Calculated properties

Crystal	Space group	System	Theory	Remark	Result	expt.
rhombohedral CuF6Hf	R-3	-	r²SCAN	-	density of states within about 0.4 eV of the Fermi level 0.334 states/eV per atom; spin polarisation near the Fermi level -100 %; largest spin moment on one atom 0.815 μB	-
rhombohedral Al10Ba7	R-3m	-	r²SCAN	-	magnetisation 0.016 T; spin polarisation at Fermi level 10 %	-
tetragonal Cr3PtV4	P4/mmm	-	r²SCAN	-	absorption of a small sphere in water (400 to 700 nm) 8.1 μm²/μm³; absorption of a small sphere in water (700 to 1350 nm) 3.9 μm²/μm³	-
orthorhombic P2Sc3(010) surface	Pnma	t_film = 3.7 Å	r²SCAN	-	mean distance to the nearest neighbour 2.554 Å; distance between the film's outermost nuclei 2.646 Å; shortest distance between two atoms 2.489 Å	-
trigonal Ag2BaS2	P-3m1	interstitial H	r²SCAN with HSE06 band edges	-	zero phonon line (hole capture at charge -1) 1.02 eV; relaxation energy (hole capture at charge -1) 0.41 eV; mean phonon energy (hole capture at charge -1) 52 meV; classical barrier to nonradiative capture (hole capture at charge -1) 0.22 eV; emission peak if radiative (hole capture at charge -1) 0.61 eV; emission width at 300 K (hole capture at charge -1) 0.39 eV	-
monoclinic ordered Cs0.6Rb0.4I	C2/m	-	r²SCAN+rVV10	-	nearest neighbours (Rb–I) 3.68 Å; nearest neighbours (Cs–I) 3.79 Å	-
RbKNpBr6	P-31c	-	r²SCAN+rVV10	-	sizes of spin moments (with spin-orbit coupling, Np) 2.82 μB; net spin moment (with spin-orbit coupling) 2.88 μB per formula unit	-
hexagonal Se3Si2	P63/mmc	-	r²SCAN+rVV10	-	density 4.67 g/cm³; energy above competing phases 232 meV/atom; cohesive energy 3.77 eV/atom; states at Fermi level 0.21 per eV per atom	-
orthorhombic FeHf2LaN4	Cmcm	-	r²SCAN	-	electrons per atom (filled shells, La 5d) 1.5; band centre from the Fermi level (filled shells, La 5d) -3.97 eV; electrons per atom (filled shells, La 4f) 0.3; band centre from the Fermi level (filled shells, La 4f) -2.69 eV; electrons per atom (filled shells, Fe 3d) 6.5; band centre from the Fermi level (filled shells, Fe 3d) -2.74 eV	-
orthorhombic CdF8Na2Ti	Cmmm	-	r²SCAN	-	field gradient Vzz (Na) -0.50 ×10²¹ V/m²; field gradient's asymmetry (Na) 0.80; quadrupole coupling size (Na) 1.26 MHz; highest NQR line (Na) 0.691 MHz; field gradient Vzz (Cd) -22.5 ×10²¹ V/m²; field gradient's asymmetry (Cd) 0.51	-
orthorhombic CrErO3	-	T/K = 300	r²SCAN+U	-	median free path (heat carriers) 85 nm; median speed (heat carriers) 3.1 km/s; median lifetime (heat carriers) 25 ps	-
6R-CaGe2	-	-	r²SCAN + SOC	The undoped crystal's own electrons and holes change the coefficient by 10 μV/K or more up to 10²⁰ per cm³ at 300 K, up to 10²⁰ at 600 K and up to 10²⁰ at 900 K, and the second set's often at heavier doping and lower temperature too. Those values, of which some even have their sign reversed, hang on the overlap, and on giving electrons and holes the same relaxation time. r2SCAN can close a real gap. HSE06 gives these bands no gap	undoped carriers of each sign (300 K) 2.4e+20 per cm³; undoped carriers of each sign (600 K) 2.6e+20 per cm³; undoped carriers of each sign (900 K) 3.1e+20 per cm³	-
Rh3Pb3Bi4	I4/mcm	(001) surface, slab: large	r²SCAN	-	adsorption energy of H by r2SCAN 0.25 eV; adsorption energy of CO by r2SCAN -0.18 eV; adsorption energy of H less that of CO by r2SCAN 0.43 eV	-
monoclinic C	C2/m	uniaxial strain ∥ [100]: +0.5%	GGA-PBEsol	-	volume 6 Å³/atom	unstrained C (Fd-3m): volume 5.67 Å³/atom (313 K, diffraction)
Y2MnCo3	P63/mmc	-	r²SCAN + SOC	-	magnetic anisotropy constant 0.66 MJ/m³; magnetic anisotropy energy 0.10 meV per magnetic atom; magnetic anisotropy field 2.1 T; magnetic hardness parameter 1.13; bound on the energy product 129 kJ/m³; spin magnetisation 0.81 T	-
tetragonal F4La2S2Sr	I4/mmm	Cl replacing S	DD-RSH-CAM	further charges may be stable	transition level above valence band (+1/0) 3.50 eV; transition level below conduction band (+1/0) 0.04 eV	-
orthorhombic MgTe	Cmc21	-	r²SCAN+rVV10	-	shear modulus 14 GPa; Young's modulus 38 GPa	-
cubic AgCaSnY	F-43m	-	r²SCAN	-	permittivity at 633 nm (ε1) 3.0; permittivity at 633 nm (ε2) 15	-
YPtAgAu	F-43m	-	r²SCAN	-	electrons per atom (filled shells, Au 5d) 9.6; band centre from the Fermi level (filled shells, Au 5d) -4.78 eV	-
tetragonal Al2Se2Te	I41md	-	r²SCAN+rVV10	-	energy above hull 0.0 meV/atom; cohesive energy 3.93 eV/atom; density 4.00 g/cm³; formation energy with spin-orbit coupling -0.850 eV/atom	-
orthorhombic P2Sr2Zn(021) surface	Cmc21	-	r²SCAN+rVV10	may be polar	surface energy 0.9 J/m2	-
cubic B12Cs2H12	Fm-3	free holes	r²SCAN + SOC	The holes are so heavy that they may hop rather than move in bands, which the calculation assumes	Seebeck coefficient at 900 K (doping 1e+18 per cm³) 997 μV/K; Seebeck coefficient at 900 K (doping 1e+19 per cm³) 799 μV/K; Seebeck coefficient at 900 K (doping 1e+20 per cm³) 600 μV/K; Seebeck coefficient at 900 K (doping 1e+21 per cm³) 401 μV/K	-
trigonal MnO9Sr3Ta2	P-3m1	-	HSE	-	calculated band gap 2.9 eV	-
tetragonal Fe4Pd15Te	P4/mmm	-	r²SCAN	-	mean Bader basin volume (Fe) 10.8 Å³; mean Bader basin volume (Pd) 15.7 Å³; mean Bader basin volume (Te) 19.1 Å³	-
trigonal AlGeO3	P-31m	-	a thermal average over PBEsol's bands (fitted to HSE06's)	-	electrons' conductivity mass on HSE06's bands 0.438 mₑ	-
TiNi2	Fd-3m	-	MACE-MPA-0 (machine-learned potential)	-	lowest optical phonon at the zone centre (negative if imaginary) 49.53 cm⁻¹	-
monoclinic O4RhSb	P21/c	-	r²SCAN	-	mean phonon frequency (Rh) 260 cm-1; mean phonon frequency (Sb) 239 cm-1; mean phonon frequency (O) 489 cm-1	-
GdMgIn	P-62m	-	r²SCAN	-	shear modulus 41.4 GPa; Young's modulus 99.6 GPa; Poisson ratio 0.20; density 6.32 g/cm³; hydrostatic bulk modulus 55.9 GPa; universal anisotropy index 0.32	-
Ga3AlN4	P-43m	Mg on Al's site	DD-RSH-CAM	further charges may be stable	transition level above valence band (0/-1) 0.91 eV; transition level below conduction band (0/-1) 3.23 eV	-
ML TiS3 contacted by NbN(100)	-	-	r²SCAN+rVV10	the sheet didn't stay whole	spacing 2.60 Å; work function of the contact 3.23 eV; change of vacuum level on adding the sheet 1.77 eV	-
Bi2HgIrO8	Cmmm	-	r²SCAN	-	states at Fermi level with spin-orbit coupling 0.19 per eV per atom	-
tetragonal Pd2RuTa	P4/mmm	-	WC	-	density of states within about 0.4 eV of the Fermi level 0.672 states/eV per atom	-